First-principles data

BaTm2CuO5 (Pnma) by r2SCAN → elastic constant (C44) 64.5 GPa, elastic constant (C55) 102 GPa, elastic constant (C66) 59.4 GPa
NiAs-type scandium monotelluride (P6_3/mmc, no. 194), under biaxial strain of -1% in the (11-20) plane by HSE06 → lowest optical phonon at the zone centre (negative if imaginary) 123.8 cm⁻¹
chalcopyrite copper aluminium disulphide, structure from r2SCAN relaxation by LC-ωPBE → computed least direct gap 7.92 eV [experimental value: band gap = 3.5 eV (chalcopyrite, direct)]
cubic barium indium oxide BaIn2O4 (Fd-3m, no. 227) by r2SCAN → computed band gap 2.14 eV [experimental value: BaIn2O4 (monoclinic, P21/c): band gap = 2.8 eV (powder, diffuse reflectance)]
orthorhombic zirconium selenide ZrSe5 (Cmcm, no. 63), (021) surface, terminated by half a plane of Se over Se by r2SCAN+rVV10 → surface energy 0.30 J/m²
triclinic C17H10N2O4 (P-1, no. 2) by r2SCAN+rVV10 shifted to the HSE06 gap → refractive index at long wavelengths 1.81, electronic permittivity 3.28, refractive index at 589 nm 1.87, birefringence at long wavelengths 0.265, birefringence at 589 nm 0.294, Abbe number 18
orthorhombic barium platinum bismuth antimonide BaPtBiSb (Cmcm, no. 63) by r2SCAN+rVV10 → colour CIELAB (L*) 73, colour CIELAB (a*) 2, colour CIELAB (b*) 5, colour CIELAB (C*) 5
monoclinic ZnCu2GeTe2S2 (C2, no. 5) by r2SCAN → highest phonon frequency 341 cm-1, highest longitudinal phonon frequency at gamma 341 cm-1, mean phonon frequency 165 cm-1, Debye temperature of the mean phonon frequency 317 K, widest phonon gap 27 cm-1, zero point energy 30.7 meV/atom
Zn2GaAl2 (I4/mmm) by PET-MAD-S 1.6 (machine-learned potential) → formation energy 0.14 eV per atom
cubic W3Al intermetallic (Pm-3n, no. 223), (110) surface, terminated by W over W and W by r2SCAN → work function 3.94 eV
trigonal thallium barium molybdenum fluoride TlBaMoF6 (P-31c, no. 163) by r2SCAN+U → net magnetic moment 0.33 μB per atom
Cs2Ni3Se4 (Fmmm) by PBEsol → bulk modulus 21 GPa